Computed values

r2SCAN predicts that RuCa3N3 (space group P6_3/m, #176) (remark: With all its spins parallel, the crystal lies 17 meV per spin above this order in r2SCAN, which is far more than in the model. So its spins don't follow the model, and none of these values can be relied on) has a Weiss constant θ of 14 K. PET-OMat-S (machine-learned potential) predicts that HfGe2 (space group I4/mmm) has a V/N of 18 Å³ per atom. In the lab, HfGe2 (Cmcm) shows a volume of 18.03 Å³/atom (diffraction). r2SCAN+rVV10 gives PdRbI2Br6 (space group P1, #1) an energy above the convex hull of 103 meV/atom, a cohesive energy per atom of 2.21 eV atom⁻¹, a mass density of 4.22 g cm⁻³ and a formation energy per atom including spin-orbit coupling of -0.508 eV atom⁻¹. r2SCAN+rVV10 predicts that ZrTb2Na2Se6 (space group C2/m, #12) has a CBM effective mass of 0.63 m_0. r2SCAN with HSE06 band edges gives a vacant Se site (VSe) in ordered CuInSe1.5S0.5 (space group C2, #5) (4c site (0.25, 0.24, 0.22), most favorable growth conditions for this defect) a formation energy (charge 0, Fermi level at VBM) of 1.23 eV and a formation energy (charge -1, Fermi level at VBM) of 2.60 eV. r2SCAN gives Co4Mn3Si (space group I4/mmm, #139) a stiffness coefficient c11 of 410 GPa, a stiffness coefficient c12 of 86.5 GPa, a stiffness coefficient c13 of 164 GPa, a stiffness coefficient c33 of 328 GPa, a stiffness coefficient c44 of 169 GPa and a stiffness coefficient c66 of 86.4 GPa. r2SCAN+U gives the (111) surface of MoNaRb2F6 (space group Fm-3m, #225) (terminated by half a plane of Na over RbF3) a m_loc of the uppermost Mo sites of 1.68 μB. PBEsol predicts that In2Pb3O6 (space group I4/mmm, #139) has a heat of formation of -1.2 eV atom⁻¹. r2SCAN+rVV10 predicts that TlInSn2Cl8 (space group P-1) has a n(Tl 6s) per atom summed over filled states of 2.0, a barycentre of the filled part of the Tl 6s band referenced to the valence band edge Ev of -3.07 eV, a n(Tl 6p) per atom summed over filled states of 0.7, a n(In 5s) per atom summed over filled states of 0.8, a barycentre of the filled part of the In 5s band referenced to the valence band edge Ev of -6.80 eV and a n(In 5p) per atom summed over filled states of 1.4. r2SCAN gives RbBa2OsO5 (space group Immm) a mean-field transition temperature TMF of 600 K, a Weiss constant θ of -545 K, a magnon bandwidth of 123 meV and a max. magnon speed of 73 km/s. r2SCAN predicts that the (130) surface of SnSrSiO5 (space group C2/c, #15) (terminated by 2 O over O, from the bulk band edges) has a CBM depth below vacuum of 3.1 eV. linear response in r2SCAN gives ZnBa (space group Pnma, #62) an electron-phonon coupling constant of 0.75. r2SCAN predicts that CdNi4Zr (space group F-43m, #216) has an interband ε2 at 0.5 eV of 122, an interband ε2 at 0.75 eV of 70, an interband ε2 at 1 eV of 44, an interband ε2 at 1.25 eV of 45, an interband ε2 at 1.5 eV of 36 and an interband ε2 at 2 eV of 17. r2SCAN+rVV10 with HSE06 band edges predicts that a cubic CaSe(100)/hexagonal CuAlO2(10-10) stack has a valence band offset of CaSe with respect to CuAlO2 of 1.21 eV and a conduction band offset of CaSe with respect to CuAlO2 of 0.549 eV. r2SCAN + SOC predicts that SnAg2F7 (space group C2/c, #15) has an orbital magnetic moment of silver with spins along [1 0 0.23] of 0.028 μB and an orbital magnetic moment of silver with spins along the b axis of 0.081 μB. PBEsol gives V2Al3 (space group Cmcm) an electronic density of states near the Fermi level (within about 0.4 eV) of 0.864 states/eV per atom. r2SCAN+rVV10 predicts that LiTaCoGa (space group F-43m) has a K0 of 174 GPa. r2SCAN+rVV10 gives cubic VH2(111) with a fcc Al(111) overlayer a work of separation of 1.84 J m-2, a d_min (film–substrate) of 1.86 Å and a contact potential difference of -0.391 eV. r2SCAN predicts that YAgGa6 (space group P4/mmm) has a lightness (L*) of 83, a redness (a*) of 1, a CIELAB b* of -3 and a colour coordinate C* (CIELAB) of 3. r2SCAN+rVV10 gives KNp2S4 (space group P2/m) a net spin magnetic moment including spin–orbit interaction of 6.74 μB per formula unit. r2SCAN+rVV10 predicts that tetragonal CdGeAs2(100) with an orthorhombic Nb2C(011) overlayer has a d_min (film–substrate) of 2.50 Å and an interface dipole Δ of -0.29 eV. r2SCAN predicts that AuGeAs (space group C2, #5) has a max. phonon frequency of 271 1/cm, a mean phonon frequency of 162 1/cm, a TD derived from the average phonon frequency of 311 K, a widest gap in the phonon density of states of 17 1/cm, a zero-point energy correction of 30.2 meV/atom and a constant-volume specific heat capacity at 298 K of 0.204 J/(g K). r2SCAN gives ReErSr2O6 (space group Fm-3m, #225) a reflectivity for light of wavelength 450 nm of 13 %, a reflectivity for light of wavelength 550 nm of 11 %, a reflectivity for light of wavelength 633 nm of 9 % and a reflectivity for light of wavelength 650 nm of 9 %. HSE06 predicts that the Si 2p3/2 level in double perovskite TiCa2SiO6 has an electron binding energy with the valence band edge Ev taken as zero of 99.29 eV.